DFT results

orthorhombic Sr₂GaN in Pnma by r²SCAN+rVV10 -> ε′(633 nm) 3.4, Im(ε) at 633 nm 3.2
triclinic K₃NS₂O₆·H₂O(011̄) surface in P1̄, terminated by O over 2 O by DFT (r2SCAN) -> surface formation energy 0.20 J m-2
MgVIr2 in P4/mmm by DFT (r2SCAN) -> wavelength of the reflectance dip 570 nm, reflectivity at the dip wavelength 53 %
cubic Ga₄N₃P in P4̄3m by r²SCAN+D3(BJ)-ATM -> volume 13.3 Å³ per atom
amorphous Ge–Te–S (40 at.% Ge, 27 at.% Te and 33 at.% S) by r²SCAN+rVV10 (remark: a learned potential made the glass; this method failed its lab check; its conductivities tend to be low) -> κAF(100 K) 0.142 W/(m K), κAF(150 K) 0.152 W/(m K), κAF(200 K) 0.157 W/(m K), κAF(250 K) 0.159 W/(m K), κAF(400 K) 0.162 W/(m K), κAF(500 K) 0.163 W/(m K)
YVSe4 in P-1 by r²SCAN+rVV10 -> rms displacement of Se along the a axis at 298 K 0.130 Å, u_rms(Se) along b at 298 K 0.143 Å, Se c-axis RMS displacement at 298 K 0.140 Å
cubic Pd₂P(111) surface in Fm3̄m, slab thickness = 13.0 Å by DFT (r2SCAN) -> vacuum work function 4.36 eV
trigonal BaSn(PO₄)₂ in P3̄ by DFT (r2SCAN) -> distance between the nearest phosphorus and oxygen atoms 1.51 Å, distance between the nearest tin and oxygen atoms 2.03 Å, distance between the nearest barium and oxygen atoms 2.91 Å
trigonal Zr₂S₂SeTe in P3m1 by rVV10 -> average DOS within approximately ±0.2 eV of the Fermi level 0.235 states/eV per atom
monoclinic Li₂SbSe₃ in C2/m by DFT (r2SCAN) -> ⟨ε2^inter⟩ (800–2500 nm) 4.8
tetragonal Cd₄GeS₅ in I4/mmm by DFT (PBEsol) -> Poisson's ratio νH in the Hill approximation 0.296, isotropic aggregate VP 4.788 km s⁻¹, polycrystalline transverse sound velocity 2.577 km s⁻¹, Debye temperature ΘD from the average sound velocity 318.1 K
tetragonal SrAg₂Si₂ in I4/mmm by DFT (r2SCAN) -> average linear thermal expansivity at T = 300 K 16.9 10⁻⁶/K, coefficient of thermal expansion at 300 K in the full quasiharmonic approximation 18.9 10⁻⁶/K, average Gruneisen parameter at 300 K 1.98, (∂P/∂T)_V at 300 K 3.8 MPa/K, zero-point volume expansion 0.58 % of volume, mean atomic volume Vat (T = 300 K) 20.55 Å³ per atom; vs experimental value: volume = 20.11 Å³/atom (diffraction)
rhombohedral ScInO₃ in R3, neutral missing In atom (v_In) (site 2 of 2), relative to the pure elements, supercell of 40 atoms by WC (remark: doubtful: it includes the strain energy of another functional's geometry) -> ΔEf 7.73 eV
tetragonal MoPd₆Sn in P4/mmm by DFT (r2SCAN) -> formation energy per atom -0.23 eV atom⁻¹
Zn3BeSe4 in I-42m, Se vacancy by r²SCAN with HSE06 band edges -> trap level Et − Ev (0/2+) 1.25 eV, trap depth Ec − Et (0/2+) 1.73 eV, trap level Et − Ev (2-/0) 2.57 eV, trap depth Ec − Et (2-/0) 0.40 eV
orthorhombic Ir₄Cu₂B₃ in Amm2 by DFT (r2SCAN) -> DOS at the Fermi level 0.28 per eV per atom
tetragonal Bi₂OS₂(001) deposited on tetragonal AgAuF₄(100) by r²SCAN+rVV10 -> W_sep 0.57 J m-2, minimum interfacial distance 2.59 Å, interfacial dipole -0.99 eV
trigonal TiSn₃NbS₁₀ in P3m1, neutral S-on-Sn antisite defect (S_Sn) (site 1 of 3), relative to the pure elements, supercell of 45 atoms by DFT (LDA) (remark: doubtful: it includes the strain energy of another functional's geometry) -> ΔEf 1.96 eV
hexagonal BaSr₂Y₆O₁₂(101̄0) surface in P6̄, terminated by O over O and Sr, from the bulk band edges by DFT (r2SCAN) -> surface electron affinity (EA) 2.04 eV
orthorhombic TaAlB(100) surface in Cmcm, slab thickness = 9.9 Å by PET-OMat-S (machine-learned potential) -> surface formation energy 2.70 J m-2
monoclinic HfSe₃(101̄) deposited on tetragonal AlInAs₂(100) [zincblende (110)] by r²SCAN+rVV10 with HSE06 band edges -> valence-band offset (HfSe₃ minus AlInAs₂) 1.24 eV, conduction-band offset (HfSe₃ minus AlInAs₂) 0.67 eV
RbCd2Cl5 in Cmcm by hybrid DFT (HSE06) -> calculated direct band gap 4.34 eV, calculated band gap including spin-orbit coupling 4.21 eV
InNbO4 in P2/c, interstitial Nb by DD-RSH-CAM -> ZPL position for hole capture by a center of charge +4 3.30 eV, structural relaxation energy after a defect of charge +4 captures a hole 1.38 eV, average phonon energy ⟨ħω⟩ for hole trapping at a defect of charge +4 71 meV, lower limit on the Huang–Rhys factor for hole capture by a center of charge +4 19.5, classical barrier height Eb for nonradiative h⁺ capture at q = +4 0.67 eV, peak photon energy emitted if hole capture by the +4 charge state is radiative 1.92 eV
amorphous As36S33Se31 by DFT (r2SCAN) (remark: a learned potential made the glass) -> low-frequency dielectric constant 10.054
Dion–Jacobson CsBiNb₂O₇, neutral missing Nb atom (v_Nb), relative to the pure elements, supercell of 44 atoms by DFT (r2SCAN) -> ΔEf 13.02 eV
monoclinic Mn₂Te₃Se in Pm by r²SCAN+rVV10 -> site-projected magnetic moment of Se -0.14 μ_B
cubic Ca₄Ta₆O₁₉ in I23 by r²SCAN + SOC -> energy separation of the spin-split valence bands 0.00 meV, spin splitting of the conduction band 0.00 meV
trigonal Al₂VTe₄ in P3̄m1 by r²SCAN+rVV10 -> G 17 GPa, E 44 GPa
Sr2ZnPdO5 in Cmc21, Nd on Pd's site, in equilibrium with the phases into which the crystal would decompose by r²SCAN with HSE06 band edges (remark: further charges may be stable) -> formation energy (EF = Eg/2) 1.65 eV
chalcopyrite copper gallium selenide, H interstitial defect (Hᵢ), in the growth limit that most favours this defect by r²SCAN with HSE06 band edges -> defect formation energy ΔHD,q (q = +1, EF = EV) 1.20 eV, defect formation energy ΔHD,q (q = -1, EF = EV) 3.08 eV
trigonal CrNiSe₂ in P3̄1m by DFT (r2SCAN) (remark: not the ground state; doubtful) -> formation energy per atom -0.49 eV atom⁻¹
rhombohedral Cr₂AlC (chromium aluminium carbide) in R3m by DFT (r2SCAN) -> Cr 3d partial density of states at the Fermi level per eV per Cr atom 0.76, Al 3p partial density of states at the Fermi level per eV per Al atom 0.056, C 2p partial density of states at the Fermi level per eV per C atom 0.079